trigonal Zr3MoRh2 (space group P-3m1, no. 164) by DFT-r2SCAN -> bandwidth of hyperbolic dispersion 0.00 eV, mean interband ε″ (800–2500 nm) 49
NiTaO4 (space group P2/c) by r2SCAN+U -> C46 -2.3 GPa
trigonal KPbAsF6 (space group P3, no. 143) by r2SCAN+rVV10 -> density-of-states mass of conduction electrons 2.0 m₀, conduction-band effective DOS at 300 K 7.3e+19 cm⁻³, energy distance from the lowest conduction band to the next 0.42 eV, valence-band hole effective mass 4.1 m₀, density of states effective mass of holes 3.8 m₀, effective density of states in the valence band at 300 K 1.9e+20 cm⁻³
orthorhombic SrIrIn3Ga (space group Pmma, no. 51) by DFT-r2SCAN -> strontium electric field gradient (V_zz) 3.88 ×10²¹ V/m², quadrupole asymmetry parameter for strontium 0.94, modulus of the strontium nuclear quadrupole coupling e²Qq/h 28.6 MHz, highest NQR transition frequency for Sr 4.41 MHz, gallium electric field gradient (V_zz) -20.4 ×10²¹ V/m², quadrupole asymmetry parameter for gallium 0.09
tetragonal BaPt2In2 (space group P4/nmm, no. 129) by DFT-r2SCAN -> mean atomic volume 24.6 A^3/atom
CoPd2In2 (space group P3m1) by DFT-PBEsol -> magnetic moment 0.24 μB/atom
tetragonal MgNiRh2B (space group P4/mmm, no. 123) by DFT-r2SCAN -> reflectance at a wavelength of 450 nm 61 %, reflectance at a wavelength of 550 nm 59 %, reflectance at a wavelength of 633 nm 60 %, reflectance at a wavelength of 650 nm 60 %
monoclinic Cu2MgSiSe2S2 (space group C2, no. 5), hole carriers by r2SCAN+SOC -> thermoelectric power (TEP) at 600 K with doping of 1e+18 per cubic centimetre 732 μV K⁻¹, thermoelectric power (TEP) at 600 K with doping of 1e+19 per cubic centimetre 534 μV K⁻¹, thermoelectric power (TEP) at 600 K with doping of 1e+20 per cubic centimetre 341 μV K⁻¹, thermoelectric power (TEP) at 600 K with doping of 1e+21 per cubic centimetre 176 μV K⁻¹
triclinic KMnHP3O10 (space group P-1, no. 2) by r2SCAN+U shifted to the HSE06 gap -> optical absorption edge at 1 μm⁻¹ (direct transitions only) 3.17 eV, calculated absorption onset energy minus bandgap 0.05 eV, linear absorption coefficient (direct transitions, 589 nm) 0.00 per μm, η_max of an ideal 0.5 μm thick solar cell (direct transitions only) 2.9 %
NbV2Fe3 (space group P4/mmm) by DFT-r2SCAN -> C11 228 GPa, C12 77.0 GPa, C13 80.0 GPa, C33 246 GPa, C44 81.2 GPa, C66 69.3 GPa
trigonal BaCaGa4O8 (space group P-31m, no. 162) by DFT-r2SCAN -> shear modulus 49.0 GPa, E 128 GPa, transverse contraction ratio 0.31, density ρ 5.07 g/cc, incompressibility K 108 GPa, universal anisotropy index A^U 0.18
orthorhombic BaAl2S4 (barium thioaluminate) (space group Cccm, no. 66) by r2SCAN+rVV10 -> C11 110 GPa, C12 20.9 GPa, C13 20.3 GPa, C22 56.5 GPa, C23 25.9 GPa, C33 57.6 GPa
orthorhombic Ra2PbSe3 (space group Immm, no. 71) by r2SCAN+rVV10 -> convex hull distance ΔE_hull 35 meV atom⁻¹, E_coh 4.11 eV per atom, density ρ 6.92 g/cc, energy of formation including the spin-orbit interaction -1.651 eV per atom
Nb2TiMoC4 (space group I-4m2), Ag substituting for Mo, 1 in 4 by DFT-PBEsol -> D(E) averaged from about 0.4 eV below to about 0.4 eV above E_F 0.416 states/eV per atom
hexagonal GeC (germanium carbide) (space group P-6m2, no. 187) by PBEsol on HSE06 bands+SOC -> hole mobility perpendicular to the c axis at 300 K 332.7 cm²/(V s), μ_h (∥ c, 300 K) 6.672 cm²/(V s), average hole mobility in the strained plane at 300 K 332.7 cm²/(V s), hole mobility perpendicular to the strained plane at 300 K 6.672 cm²/(V s)
monoclinic CH3O3 (space group P21/c, no. 14) by r2SCAN+SOC -> spin splitting of the valence band 0.00 meV, α (VB spin splitting) 0.00 eV Å, conduction band spin-splitting energy 0.00 meV, conduction-band spin-splitting coefficient α 0.00 eV Å
Ca3Fe2O5Cl2 (space group I4/mmm), (103) surface, ending in half a plane of Ca over Cl, from the bulk band edges by DFT-HSE06 -> E_vac − E_CBM 2.28 eV
Ba4PdPtBr2 (space group P2/m) by r2SCAN+rVV10 -> nearest-neighbour bond length d(Ba–Pt) 3.12 Å, nearest-neighbour bond length d(Ba–Pd) 3.15 Å, nearest-neighbour bond length d(Ba–Br) 3.47 Å
hexagonal Hf4SnC2Sb (space group P-6m2, no. 187) by DFT-r2SCAN -> reflectance dip wavelength 520 nm, reflectance at the dip 44 %
PdPt2PTe (space group P21/m) by DFT-r2SCAN -> ⟨d_NN⟩ (P site, 7-fold coordination) 2.534 Å
rhombohedral SnS2 (tin disulfide) (space group R-3m, no. 166), biaxial ε_∥ = +0.8%, (0001) plane by r2SCAN+D3(BJ) -> strain component in the direction normal to (0001) -0.611 %
Bi2Ga4O9 (space group Pbam) by DFT (LDA) -> cell parameter a 7.796 Å, unit-cell parameter b 8.248 Å, unit cell dimension c 5.857 Å; vs expt.: a = 7.64, b = 8.114, c = 5.794 Å (293 K, diffraction, on the paper's own axes)
F-43m CuBr(110) on F-43m BeTe(110) by r2SCAN+rVV10 with HSE06 band edges (remark: not checked against measurements) -> valence band offset (CuBr relative to BeTe) -0.64 eV, conduction band offset (CuBr relative to BeTe) -0.84 eV
orthorhombic PdTe4 (space group Pmna, no. 53) by r2SCAN+rVV10 -> C55 35.2 GPa, C66 8.7 GPa
hexagonal K2UF6 (potassium hexafluorouranate(IV)) (space group P-62m, no. 189) by r2SCAN+U -> potassium electric field gradient (V_zz) 2.06 ×10²¹ V/m², quadrupole asymmetry parameter for potassium 0.00, modulus of the potassium nuclear quadrupole coupling e²Qq/h 3.00 MHz, highest NQR transition frequency for K 1.50 MHz
tetragonal AgZnAsO4 (space group I-4, no. 82) by DFT (LDA) -> mean atomic volume 13.8 A^3/atom
cubic Yb3Co4Ge13 (space group Pm-3n, no. 223) by DFT-r2SCAN -> nearest-neighbour bond length d(Co–Ge) 2.38 Å, Ge–Ge nearest-neighbor distance 2.65 Å, nearest-neighbour bond length d(Yb–Ge) 3.06 Å
orthorhombic BaEuMnS3 (space group Cmcm, no. 63) by DFT-HSE06 -> calculated smallest valence-to-conduction band separation at the same k-point 1.01 eV
HgCdSe2 (space group P3m1) by r2SCAN+rVV10 (remark: without LO-TO splitting) -> highest Γ-point phonon frequency 185 1/cm
SnPt11Al4 (space group Pm), far pair by DFT-r2SCAN -> shortest Sn···Sn pair distance d_min 4.932 Å
monoclinic LiAg2US4 (space group P2/m, no. 10) by DFT-HSE06 -> calculated band gap E_g 1.04 eV
tetragonal AgY2Sc (space group P4/mmm, no. 123) by DFT-HSE06 -> B_0 51 GPa